According to r²SCAN + spin-orbit coupling, ZrK2As2O6 in P-3m1 has a valence spin splitting of 0.00 meV, a valence spin splitting coefficient α of 0.00 eV Å, a conduction spin splitting of 0.00 meV and a conduction spin splitting coefficient α of 0.00 eV Å.
According to DFT (r2SCAN), Rh7Tb4Sb6 in Im-3m has a field gradient Vzz (Sb) of 9.86 ×10²¹ V/m², a field gradient's asymmetry (Sb) of 0.00, a quadrupole coupling size (Sb) of 129 MHz and a highest NQR line (Sb) of 38.8 MHz.
At the DFT (LDA) level, AgGaSO in Pc (P1 order with 50% unlike pairs) shows a calculated band gap of 0.5 eV.
According to DD-RSH-CAM, an O vacancy defect (VO) in α-MoO3 (4c site (0.23, 0.25, 0.03)) (remark: further charges may be stable) has a zero phonon line (hole capture at charge +1) of 2.57 eV, a relaxation energy (hole capture at charge +1) of 0.73 eV, a mean phonon energy (hole capture at charge +1) of 99 meV, a lower bound on the Huang Rhys factor (hole capture at charge +1) of 7.4, a classical barrier to nonradiative capture (hole capture at charge +1) of 1.16 eV and an emission peak if radiative (hole capture at charge +1) of 1.84 eV.
According to hybrid DFT (HSE06), CuScGaO4 in P2/m has a calculated least direct gap of 2.93 eV.
At the DFT (r2SCAN) level, Ir2Si in Pnma shows a plasma energy of 3.3 eV, a root mean square Fermi speed of 0.35 ×10⁶ m/s, a states of both spins at Fermi level of 0.44 per eV per atom, an electron phonon coupling lambda of 0.47, a transport electron phonon coupling of 0.44 and a phonon energy below which half of the transport coupling lies of 14 meV.
According to GLLB-SC, HfS3 in P2_1/m (+3% uniaxial strain parallel to [100]) has a calculated smallest direct gap of 2.045 eV. In the lab, HfS3 (monoclinic ZrSe3-type, P21/m) shows a smallest direct gap of 2.3 eV (nanostructure, UV-vis-NIR absorption).
At the DFT (r2SCAN) level, Sc8Fe2Zn in Imm2 shows a resistivity times mean free path along worst axis of 66.1 ×10⁻¹⁶ Ω m².
According to WC, alpha-VIr in Cmmm (-1% uniaxial strain along [100]) has a mean Fermi velocity of 2.764 10⁵ m/s.
According to DFT (r2SCAN), TaSr2N3 in C2/c (at a temperature of 600 K) has a median free path (heat carriers) of 7.1 nm, a median speed (heat carriers) of 2.2 km/s and a median lifetime (heat carriers) of 3.1 ps.
According to HSE06 + spin-orbit coupling, holes in Cd2(SO4)(OH)2 in C2/c has a Seebeck coefficient at 300 K (doping 1e+18 per cm³) of 616 μV/K, a Seebeck coefficient at 300 K (doping 1e+19 per cm³) of 419 μV/K, a Seebeck coefficient at 300 K (doping 1e+20 per cm³) of 229 μV/K and a Seebeck coefficient at 300 K (doping 1e+21 per cm³) of 85 μV/K.
According to r²SCAN+rVV10 with HSE06 band edges, the cubic InAs(100)/cubic ScNiSb(100) heterojunction, coincidence cell 3 has a valence offset (film less substrate) of -0.640 eV and a conduction offset (film less substrate) of -0.710 eV.
According to r²SCAN+rVV10 with HSE06 band edges, P-1 HfZrO4(101) [baddeleyite (-101)] on P42/ncm AuBr(001) has a valence offset (film less substrate) of -1.15 eV and a conduction offset (film less substrate) of 1.72 eV.
At the r²SCAN+rVV10 level, Y2LaSb3 in P-3m1 shows a unscreened plasma energy of free electrons of 1.84 eV, a lowest plasmon of 14.40 eV, a sunlight absorbed by an opaque piece of 60 %, a daylight through a 10 nm film of 36 %, a width of hyperbolic range of 0.00 eV and a mean interband ε2 from 800 to 2500 nm of 9.4.
According to r²SCAN+U, SrCo2(AsO4)2 in R-3 has a mean on site force constant (Sr) of 44 N/m, a mean on site force constant (Co) of 188 N/m, a mean on site force constant (As) of 769 N/m and a mean on site force constant (O) of 250 N/m.
At the r²SCAN+rVV10 level, Ra2NH in P-3m1 shows a hole mass (in the ab plane) of 1.4 m_e and a hole mass (along c) of 1.6 m_e.
At the r²SCAN+rVV10 level, Tl(0001) deposited on Sc2Si2O7(110) shows a spacing of 2.70 Å.
At the DFT (r2SCAN) level, Ba4Sr8Ca in R-3m shows a volume of 57 Å³ per atom.
At the r²SCAN+rVV10 level, C28H24N4O14S6 in P-1 shows a formation energy of -0.2 eV per atom.
According to DFT-PBEsol, Ga2Nb5TiC2 in Amm2 (in the unit cell of Zr5TiGa2C2) has an elastic Debye temperature of 389.2 K.
According to hybrid DFT (HSE06), PbTl2S2 in P-3m1 has a calculated band gap of 0.2 eV.
At the hybrid DFT (HSE06) level, the Si–Bi complex (Si_i–Bi_Si) in Si-I shows a binding energy (positive if they attract) (Bi_Si(+1) + Si_i(+2) → Bi_Si–Si_i(+3)) of -0.65 eV, a binding energy (positive if they attract) (Bi_Si(+1) + Si_i(0) → Bi_Si–Si_i(+1)) of 0.03 eV, a binding energy (positive if they attract) (Bi_Si(+1) + Si_i(-1) → Bi_Si–Si_i(0)) of 0.47 eV and a binding energy (positive if they attract) (Bi_Si(0) + Si_i(-1) → Bi_Si–Si_i(-1)) of 0.65 eV.
According to r²SCAN + spin-orbit coupling, negative charge carriers (e⁻) in TiHfO4 in I4_1/a has a highest power factor over relaxation time (300 K) of 22 ×10¹⁰ W/(m K² s), a highest power factor over relaxation time (600 K) of 36 ×10¹⁰ W/(m K² s) and a highest power factor over relaxation time (900 K) of 37 ×10¹⁰ W/(m K² s).
According to r²SCAN+rVV10, Cs2LiCl3 in C2/c has an energy above hull of 9 meV/atom, a cohesive energy of 3.45 eV/atom and a density of 3.22 g/cm³.
At the r²SCAN+rVV10 shifted to the HSE06 gap level, C10H16CdN2O4S4 in P-1 shows an onset of direct absorption at 1 per μm of 5.54 eV, a calculated onset above band gap of 0.15 eV, an onset of direct absorption at 10 per μm of 6.01 eV, a direct absorption at 589 nm of 0.00 per μm and an efficiency of an ideal solar cell 0.5 μm thick by direct absorption of 0.0 %.
According to HSE06 + spin-orbit coupling, Ir4Si5 in P21/m has a undoped conductivity over relaxation time (300 K) of 280 ×10¹⁸ per Ω m s, a undoped conductivity over relaxation time (600 K) of 280 ×10¹⁸ per Ω m s and a undoped conductivity over relaxation time (900 K) of 280 ×10¹⁸ per Ω m s.
At the DFT (r2SCAN) level, 1:2 ordered perovskite Ta2MgBa3O9 shows an energy above hull of 0.0 meV/atom, a cohesive energy of 6.60 eV/atom, a density of 7.61 g/cm³ and a formation energy with spin-orbit coupling of -3.309 eV/atom. Measurements on it find a density of 7.636 g/cm³ (1:2 ordered hexagonal perovskite, theoretical density from lattice parameters).
At the DFT (r2SCAN) level, GaMgAgF6 in P-31c shows an electrons per atom (filled shells, Ag 4d) of 10, a band centre from the valence band top (filled shells, Ag 4d) of -0.55 eV, an electrons per atom (filled shells, Ga 4s) of 0.4, a band centre from the valence band top (filled shells, Ga 4s) of -7.49 eV, an electrons per atom (filled shells, Ga 4p) of 0.5 and a band centre from the valence band top (filled shells, Ga 4p) of -5.65 eV.
According to r²SCAN+rVV10, Co3NiSe8 in C2/m has a unscreened plasma energy of free electrons of 3.81 eV, a least unscreened plasma energy over polarisations of 2.85 eV, a lowest plasmon of 21.36 eV, a sunlight absorbed by an opaque piece of 45 %, a daylight through a 10 nm film of 27 % and a width of hyperbolic range of 0.00 eV.
At the r²SCAN+rVV10 level, BiNa2Cs in P-3m1 shows a calculated least direct gap of 0.48 eV and a calculated band gap with spin-orbit coupling of 0.00 eV.
According to r²SCAN+rVV10, NbK3S4 in Pnma has a vibrational free energy (50 K) of 31 meV/atom, a vibrational free energy (100 K) of 26 meV/atom, a vibrational free energy (200 K) of 3 meV/atom, a vibrational free energy (298 K) of -30 meV/atom, a vibrational free energy (600 K) of -173 meV/atom and a vibrational free energy (1000 K) of -423 meV/atom.
At the BEEF-vdW level, WMoNiAl in F-43m shows a lowest optical phonon at the zone centre (negative if imaginary) of 158.1 cm⁻¹.